r2SCAN run on rhombohedral La₃Ir₂ (space group R3̄c), 193Ir Mössbauer spectrum finished: Ir isomer shift relative to Ir metal = 3.27 mm/s
r2SCAN run on rhombohedral BaPd₂Ag (space group R3̄m) finished: magnitude of e²qQ/h at the Pd site = 192 MHz, highest nuclear quadrupole resonance frequency of palladium = 57.7 MHz, principal component of the electric field gradient at the silver site = 12.9 ×10²¹ V/m², ηQ(Ag) = 0.00
r2SCAN run on orthorhombic MnRh₂Al₈ (space group Immm) finished: density of states at the Fermi level = 0.20 per eV per atom
r2SCAN+rVV10 run on monoclinic Hf₄BTe₅ (space group C2/m) finished: Hf 5d contribution to N(EF) in states per eV per Hf atom = 0.45, B 2p contribution to N(EF) in states per eV per B atom = 0.062, Te 5s contribution to N(EF) in states per eV per Te atom = 0.003, Te 5p contribution to N(EF) in states per eV per Te atom = 0.24
r2SCAN run on cubic Sr₄MgRh₃O₁₂ (space group Im3̄m) finished: Rh 4d electron count per atom (filled states) = 6.7, occupied Rh 4d band center relative to the Fermi level = -4.63 eV, O 2p electron count per atom (filled states) = 5.1, occupied O 2p band center relative to the Fermi level = -3.33 eV
r2SCAN run on hexagonal V₄AlSiC₂ (space group P6̄m2) finished: principal component of the electric field gradient at the aluminum site = -3.44 ×10²¹ V/m², ηQ(Al) = 0.00, magnitude of e²qQ/h at the Al site = 12.2 MHz, highest nuclear quadrupole resonance frequency of aluminum = 3.66 MHz, principal component of the electric field gradient at the silicon site = -7.10 ×10²¹ V/m², ηQ(Si) = 0.00
r2SCAN run on Sr2ZnGe2OS6 (space group P-421m) finished: highest infrared-active longitudinal optical mode frequency = 703 cm^-1
PBEsol run on trigonal CsCdTlCl₆ (space group P312), +1.5% biaxial strain in the (0001) plane, other dimensions held finished: ε(0) = 8
r2SCAN run on monoclinic Cu₂ZnSnSe₃Te (space group Cm), -1.2% biaxial strain in the (001) plane finished: cell volume per atom = 24 Å³/atom
r2SCAN with spin–orbit coupling run on tetragonal CeCo₉Ga₄ (space group I4/mcm) finished: m_orb(Ce) for M ∥ c = -0.366 μB, m_orb(Ce) for M ∥ a = -0.347 μB
HSE06 run on rhombohedral KB₂SbO₆ (space group R3̄) finished: cell volume per atom = 13 Å³/atom [experiment: KB2SbO6 (Cc): volume 12.15 Å³/atom (293 K, diffraction)]
r2SCAN with spin–orbit coupling run on monoclinic C₁₂H₈Cl₂N₄Pd (space group P2₁/c) finished: spin splitting of the valence band = 0.00 meV, spin-splitting parameter α of the valence band = 0.00 eV Å, conduction-band spin splitting Δc = 0.00 meV, SOC-induced spin-splitting parameter α (conduction band) = 0.00 eV Å
r2SCAN run on tetragonal WPd₄Pt₄ (space group I4/mmm) finished: avg. Bader vol. (W) = 12.5 Å3, avg. Bader vol. (Pd) = 14.5 Å3, avg. Bader vol. (Pt) = 16.3 Å3
r2SCAN run on hexagonal ZrTiAl (space group P6₃/mmc) finished: intraband plasma frequency = 3.76 eV, Fermi-surface rms average of vF = 3.27 ×10⁵ m/s, ρ0 × λ = 11.8 ×10⁻¹⁶ Ω m², lowest free-carrier plasma energy = 3.24 eV, highest plasma frequency ωp in any direction = 4.62 eV, resistivity × MFP along the best axis = 8.35 ×10⁻¹⁶ Ω m²
r2SCAN+rVV10 run on cubic CoSi(100)/rhombohedral Bi₂Te₂Se(0001) stack (remark: this method failed a lab check: work of separation) finished: work per unit area to separate the interface into two free surfaces = 0.75 J/m2
r2SCAN run on Sc6NiAl2 (space group P-62m) finished: interband imaginary permittivity ε″ at 0.5 eV = 37, interband imaginary permittivity ε″ at 0.75 eV = 36, interband imaginary permittivity ε″ at 1 eV = 32, interband imaginary permittivity ε″ at 1.25 eV = 24, interband imaginary permittivity ε″ at 1.5 eV = 21, interband imaginary permittivity ε″ at 2 eV = 14
r2SCAN with spin–orbit coupling run on monoclinic SrHfGeO₅ (space group C2/c), electrons finished: absolute Seebeck coefficient S(T = 600 K) at doping level N = 1e+18 cm⁻³ = -483 uV/K, absolute Seebeck coefficient S(T = 600 K) at doping level N = 1e+19 cm⁻³ = -288 uV/K, absolute Seebeck coefficient S(T = 600 K) at doping level N = 1e+20 cm⁻³ = -117 uV/K
r2SCAN run on YPd4 (space group Imma) finished: first-neighbor distance r(Pd–Pd) = 2.64 Å, NN Y–Pd separation = 2.84 Å
r2SCAN shifted to the HSE06 gap run on monoclinic LiCaUN₃ (space group P2₁/m) finished: computed absorption onset energy minus bandgap = 0.13 eV, direct absorption onset at α = 10 μm⁻¹ = 3.13 eV, α_dir(589 nm) = 0.00 per μm, photovoltaic efficiency limit of a 0.5 μm film from direct optical transitions = 6.8 %
PBEsol run on tetragonal CaCo₂P₂ (100) (space group I4/mmm), 7.6 Å film finished: D(E) averaged from about 0.2 eV below to about 0.2 eV above EF = 0.523 states/eV per atom, maximum local spin moment = 0.000 μB
optB88-vdW run on orthorhombic HgP₂ (space group Pna2₁), -1.5% uniaxial strain along [001] finished: strain energy = 0.925 meV/atom, uniaxial stress (tension positive) = -0.835 GPa
r2SCAN run on monoclinic Au₂ZnAl (space group C2/m) finished: E_f = -0.3 eV/atom
r2SCAN+rVV10 run on tetragonal PaCl₄ (100) (space group I4₁/amd), Cl-terminated, with PaCl₂ beneath, from the bulk band edges finished: valence band maximum below the vacuum level = 6.3 eV
r2SCAN run on tetragonal Ba₂Pt₃ZnSn₄ (space group P4̄m2) finished: unscreened Drude plasma energy = 4.48 eV, smallest principal Drude plasma energy ħω_p = 3.46 eV, lowest-energy plasmon = 11.66 eV, plasmonic FOM (−Re ε/Im ε) at 633 nm = 0.47, solar absorptance αs (opaque) = 40 %, VLT (10 nm film) = 34 %